First-principles data

Tl2Sr3O6 in Pbam, no. 55 was studied in r²SCAN, where its electron density of states mass equals 0.36 m_e, its effective density of conduction states at 300 K equals 5.5e+18 per cm³, its distance to the next conduction band equals 0.59 eV, its hole mass equals 1.8 m_e, its hole density of states mass equals 2.3 m_e and its effective density of valence states at 300 K equals 8.8e+19 per cm³.
In3Al2N5 in Imm2 was studied in DD-PBE0, where its computed band gap equals 1.85 eV. In the lab, Al0.40In0.60N (alloy, P63mc) shows an optical gap of 2.3 eV (film, 298 K, apparent gap, high residual carrier concentration, optical transmittance).
Within r2SCAN+U, K3Ca2UO6 in C2/m, no. 12 is found to have an energy above hull of 0.0 meV/atom and a density of 4.56 g/cm³.
Sr3InGaSi2 in Imm2 was studied in r²SCAN, where its formation energy equals -0.54 eV/atom.
Sr3Rh2Zn in R-3c, no. 167 was studied in r²SCAN, where its interband ε2 (3 eV) equals 7.6 and its interband ε2 (5 eV) equals 4.0.
Tb6IrI10 in P-1 was studied in r2SCAN+rVV10 (remark: 4f levels left out), where its energy above hull equals 0.0 meV/atom, its density equals 6.41 g/cm³ and its formation energy with spin-orbit coupling equals -1.478 eV/atom.
Within r2SCAN+rVV10, CuGaBrCl3 in P1 is found to have a hole mass (at 4° from [1−10]) of 6.8 m_e, a hole mass (at 4° from [110]) of 22 m_e and a hole mass (at 2° from the normal to the ab plane) of 27 m_e.
Within r²SCAN, Pd5Te in C2/m, no. 12 is found to have a volume of 16.2 Å³/atom.
Au3Hg2 in I4/mmm, no. 139 was studied in r²SCAN, where its lowest optical phonon at the zone centre (negative if imaginary) equals 12.60 cm⁻¹.
LiYbAlF6 in P-31c, no. 163 was studied in r²SCAN, where its nearest neighbours (Al–F) equals 1.81 Å, its nearest neighbours (Li–F) equals 2.00 Å and its nearest neighbours (Yb–F) equals 2.33 Å.
Within PET-OMat-S (machine-learned potential), ZrSb in P213 is found to have a formation energy of -0.72 eV/atom.
Within r2SCAN+rVV10 shifted to the HSE06 gap, FrPH2 in Pmmn is found to have a refractive index at 589 nm (along a) of 1.84, a refractive index at 589 nm (along b) of 2.03 and a refractive index at 589 nm (along c) of 1.85.
Within HSE, the W_C defect in 4H-silicon carbide in P63mc, no. 186 (site 2b at 1/3 2/3 0.44) (remark: further charges may be stable) is found to have a zero phonon line (hole capture at charge 0) of 1.75 eV, a relaxation energy (hole capture at charge 0) of 0.24 eV, a mean phonon energy (hole capture at charge 0) of 86 meV, a lower bound on the Huang Rhys factor (hole capture at charge 0) of 2.8 and a classical barrier to nonradiative capture (hole capture at charge 0) of 2.38 eV.
Within r2SCAN+U, perovskite CaCrO3 is found to have an electron mass (along b) of 7.8 m_e, an electron mass (along c) of 8.9 m_e and an electron mass (along a) of 15 m_e.
Within r2SCAN+D3(BJ)+SOC, CsKAgSb in P21/m, no. 11 (-1.2% biaxial strain in the (001) plane) is found to have a computed smallest direct gap of 1.280 eV.
ZrNb3 in Immm, no. 71 was studied in r²SCAN, where its field gradient Vzz (Zr) equals -2.08 ×10²¹ V/m², its field gradient's asymmetry (Zr) equals 0.64, its quadrupole coupling size (Zr) equals 8.86 MHz and its highest NQR line (Zr) equals 2.49 MHz.
Within r²SCAN, YRh5Sn2 in Immm is found to have a plasma frequency of 3.12 eV, a rms Fermi velocity of 2.73 ×10⁵ m/s, a resistivity times mean free path of 16.2 ×10⁻¹⁶ Ω m², a lowest plasma frequency of 2.70 eV, a highest plasma frequency of 3.62 eV and a resistivity times mean free path along best axis of 12.8 ×10⁻¹⁶ Ω m².
CdInAsS in R3m, no. 160 was studied in DFT-LDA, where its lowest optical phonon at the zone centre (negative if imaginary) equals 41.61 cm⁻¹.
Within r²SCAN, NbMnPt2 in P4/mmm, no. 123 is found to have a resistivity times mean free path along worst axis of 21.6 ×10⁻¹⁶ Ω m² and a spin polarisation of current of -65 %.
Within r²SCAN, Gd2PtAl6Si4 in R-3m, no. 166 is found to have a states at the Fermi level of 0.23 per eV per atom.
InS (indium monosulfide) in P63/mmc, no. 194 was studied in DFT-LDA, where its volume equals 25.0 Å³/atom. In experiments on InS (Pnnm), the volume is 23.29 Å³/atom (diffraction).
Within r2SCAN+rVV10, a LaB6(111) [Pm-3m]/Na3NpO6H2(010) [Fdd2] stack (remark: this method failed a lab check: work of separation) is found to have a work of separation of 1.51 J/m².
Within HSE, AuZnGa2 in Cmcm is found to have a volume of 17.7 Å³/atom.
Within r2SCAN+U, Cs2Mn(SO4)2·6H2O in P21/c, no. 14 is found to have a rms displacement along one axis at 298 K (Cs) of 0.170 Å, a rms displacement along one axis at 298 K (Mn) of 0.140 Å, a rms displacement along one axis at 298 K (H) of 0.196 Å, a rms displacement along one axis at 298 K (S) of 0.136 Å and a rms displacement along one axis at 298 K (O) of 0.169 Å.
Within r²SCAN, the F_S–H_i pair in 2H-molybdenum disulfide in P63/mmc, no. 194 is found to have a metastable transition level above valence band (+2/+1) of 0.22 eV.
Na2MnSnSTe3 in Cm, no. 8 was studied in r²SCAN, where its lowest optical phonon at the zone centre (negative if imaginary) equals 50.49 cm⁻¹.
amorphous Ge34As29Se37 (at.%) was studied in r2SCAN+rVV10 (remark: a learned potential made the glass), where its harmonic heat capacity (500 K) equals 0.323 J/(g K) and its harmonic heat capacity (600 K) equals 0.325 J/(g K).
Within r²SCAN, PuNiAs in P63/mmc is found to have a site moments (Pu) of 4.90 μB, a site moments (Ni) of -0.27 μB and a site moments (As) of -0.08 μB.
TaPtS5 in Cmcm was studied in HSE06 with spin–orbit coupling, where its undoped carriers of each sign (300 K) equals 2.7e+21 per cm³, its undoped carriers of each sign (600 K) equals 2.7e+21 per cm³ and its undoped carriers of each sign (900 K) equals 2.8e+21 per cm³.
Within HSE, GdRh3C in Pm-3m is found to have a net magnetic moment of 1.40 μB/atom. In experiments on it, the saturation moment per atom is 1.368 μB (cubic perovskite, ceramic, 2 K, isothermal magnetisation).
RhGeTe in P21/c, no. 14 was studied in r²SCAN, where its energy above hull equals 0.0 meV/atom, its cohesive energy equals 4.38 eV/atom, its density equals 8.34 g/cm³ and its formation energy with spin-orbit coupling equals -0.511 eV/atom.
Within r²SCAN, Y8Ge5Bi in I-4, no. 82 is found to have a volume of 25.5 Å³/atom.